Simulation summary

| crystal | space group | case | functional | remark | result | measured |
|---|---|---|---|---|---|---|
| Co-Be compound CoBe₂ | No. 63 | - | r2SCAN | - | interband ε2 (3 eV) 14; interband ε2 (5 eV) 11 | - |
| cesium lead antimonide CsPbSb | No. 186 | - | LAK | - | hole mass (harmonic mean over directions) 0.359 m_e | - |
| rubidium calcium bromide | No. 62 | - | r2SCAN+rVV10 | - | distance to the next valence band 0.00 eV | - |
| BeMg₂Se₂Te | No. 156 | - | PBEsol | - | elastic Debye temperature 256.4 K | - |
| W-Co-Rh compound W₂Co₃Rh₃ | No. 187 | - | r2SCAN | metallic, and in good metals electrons carry most of the heat | bulk over shear modulus 2.00; longitudinal sound speed 5.70 km/s; transverse sound speed 3.12 km/s; mean sound speed 3.48 km/s; Debye temperature 441 K; minimum lattice thermal conductivity 1.2 W/(m K) | - |
| BaIr₂GeP | No. 107 | - | r2SCAN | - | plasma frequency 3.64 eV; rms Fermi velocity 5.28 ×10⁵ m/s; resistivity times mean free path 21.4 ×10⁻¹⁶ Ω m²; lowest plasma frequency 2.80 eV; highest plasma frequency 4.00 eV; resistivity times mean free path along best axis 18.2 ×10⁻¹⁶ Ω m² | - |
| zinc-blende beryllium telluride | - | - | DD-RSH-CAM with spin-orbit coupling | - | calculated band gap 2.66 eV | band gap 2.8 eV (indirect) |
| strontium lanthanum tungsten oxide SrLa₂WO₇ | No. 14 | electrons as charge carriers | r2SCAN with spin–orbit coupling | The electrons are so heavy that they may hop rather than move in bands, which the calculation assumes | Seebeck coefficient at 300 K (doping 1e+18 per cm³) -711 μV/K; Seebeck coefficient at 300 K (doping 1e+19 per cm³) -513 μV/K; Seebeck coefficient at 300 K (doping 1e+20 per cm³) -317 μV/K; Seebeck coefficient at 300 K (doping 1e+21 per cm³) -138 μV/K | - |
| C2/m Al2O3(100) on F-43m CdS(100) | - | - | r2SCAN+rVV10 | - | work of separation 0.526 J/m²; shortest distance across 2.36 Å; interface dipole -0.165 eV | - |
| CuAsO4 | C2/c | - | r2SCAN | - | quadrupole coupling size (As) 18.3 MHz; highest NQR line (As) 9.70 MHz | - |
| titanium iron cobalt germanide TiFeCoGe | No. 216 | double counting: fixed, bands: r2scan, kelvin: 600 | r2SCAN+DMFT at 600 K with a fixed double counting | - | magnetic ions' share of the states at the poorer edge of the gap by DMFT, taken as 0 if there is no gap or a wide band sets it 0.00 % | - |
| magnesium nickel manganese oxide Mg₁₄NiMnO₁₆ | No. 123 | - | r2SCAN+U | without LO-TO splitting | highest zone-center phonon frequency 630 cm⁻¹ | - |
| GeSb₃ | No. 166 | - | r2SCAN+rVV10 | - | shear modulus 12.3 GPa; Young's modulus 33.3 GPa; Poisson ratio 0.35; density 6.41 g/cm³; hydrostatic bulk modulus 32.9 GPa; universal anisotropy index 6.3 | - |
| Cr₃Si on a Si(110) substrate, with interfacial Ge | - | - | r2SCAN with HSE06 band edges | this method failed its lab check | electron barrier 0.42 eV; hole barrier 0.70 eV | - |
| KCo₃Fe(PO₄)₃ | No. 58 | - | HSE06 | - | calculated band gap 3.18 eV | - |
| magnesium nickel iron oxide Mg₁₄NiFeO₁₆ | No. 123 | - | r2SCAN+U | - | electron density of states mass 14 m_e; effective density of conduction states at 300 K 1.4e+21 per cm³; distance to the next conduction band of its spin 0.02 eV; hole density of states mass 22 m_e; effective density of valence states at 300 K 2.7e+21 per cm³; distance to the next valence band of its spin 0.90 eV | - |
| TiAl | Pmma | (010) surface, 13.5 Å film | PBEsol | - | calculated band gap 0.00 eV | bulk TiAl (phase not stated): band gap 0 eV (metallic, no gap) |
| Sn₂Ge₂PAs₃ | No. 5 | - | PET-OMAD-S (machine-learned potential) | - | lowest optical phonon at the zone centre (negative if imaginary) 49.62 cm⁻¹ | - |
| CdSe(10-10) [P6₃mc]/SiC(110) [F-43m] junction | - | - | r2SCAN+rVV10 with HSE06 band edges | - | valence offset (film less substrate) 0.82 eV; conduction offset (film less substrate) 0.05 eV | - |
| Eu-Ag-Sn compound EuAgSn₃ | No. 107 | - | PBEsol | - | lowest optical phonon at the zone centre (negative if imaginary) 34.26 cm⁻¹ | - |
| VMo | Imma | - | r2SCAN | - | absorption of a small sphere in water (400 to 700 nm) 10 μm²/μm³; absorption of a small sphere in water (700 to 1350 nm) 3.6 μm²/μm³ | - |
| P31c Si3N4(10-10) on Im-3m Ta(110) | - | - | r2SCAN+rVV10 | this method missed its lab check | static permittivity of the film along the normal 7.84 | - |
| sodium scandium lead oxide NaScPb₂O₆ | No. 146 | under biaxial strain of +0.5% in the (10-10) plane | r2SCAN | - | volume 13.4 Å³ per atom | - |
| Nb-V-Mo compound Nb₂V₃Mo₃ | No. 71 | - | r2SCAN | - | resistivity times mean free path along worst axis 9.99 ×10⁻¹⁶ Ω m² | - |
| Li₂PbGeS₄ | No. 121 | - | PBEsol | - | lowest optical phonon at the zone centre (negative if imaginary) 40.76 cm⁻¹; mean electronic relative permittivity 7.888; long-wavelength refractive index (mean over directions) 2.808; birefringence (extraordinary less ordinary index) 0.041 | - |
| nickel osmium oxide NiOsO₄ | No. 65 | - | r2SCAN+DMFT at 600 K, paramagnetic, with an assumed rate for phonons | - | resistivity at 600 K by DMFT 393 μΩ cm; Seebeck coefficient at 600 K by DMFT 11.3 μV/K | - |
| lanthanum cobalt aluminum germanide La₃CoAl₃Ge₂ | No. 189 | - | r2SCAN | - | states at the Fermi level 0.30 per eV per atom | - |
| alpha-arsenic(III) telluride | No. 12 | uniaxial [001] strain of -4.5% | HSE06+D3(BJ) | - | volume 25.9 Å³ per atom | unstrained As2Te3 (C2/m): volume 28.47 Å³/atom (diffraction) |
| tantalum iridium boride Ta₂IrB₂ | No. 71 | - | r2SCAN | - | interband ε2 (3 eV) 14; interband ε2 (5 eV) 12 | - |
| scandium manganese germanide ScMn₆Ge₆ | No. 191 | - | r2SCAN | - | electrons per atom (filled shells, Sc 3d) 2.0; band centre from the Fermi level (filled shells, Sc 3d) -2.21 eV; electrons per atom (filled shells, Mn 3d) 5.9; band centre from the Fermi level (filled shells, Mn 3d) -2.10 eV; electrons per atom (filled shells, Ge 4s) 1.4; band centre from the Fermi level (filled shells, Ge 4s) -9.00 eV | - |
| C₆H₁₆Ag₂Cl₄N₂ | No. 14 | - | r2SCAN+rVV10 | - | nearest neighbours (N–H) 1.04 Å; nearest neighbours (C–H) 1.09 Å; nearest neighbours (H–Cl) 2.18 Å; nearest neighbours (Ag–Cl) 2.55 Å | - |
| rutile ZnF2 | P42/mnm | - | r2SCAN | - | bulk over shear modulus 3.12; longitudinal sound speed 5.80 km/s; transverse sound speed 2.75 km/s; mean sound speed 3.09 km/s; Debye temperature 408 K; minimum lattice thermal conductivity 1.2 W/(m K) | longitudinal speed of sound 5.643 km/s (rutile, 296 K, isotropic Hill average from single-crystal elastic constants, ultrasonic pulse), transverse speed of sound 2.818 km/s (rutile, 298 K, Hill average of single-crystal constants, ultrasonic pulse), Debye temperature 416.7 K (rutile, 296 K, from elastic constants, from Hill average sound velocities at room temperature, ultrasonic pulse) |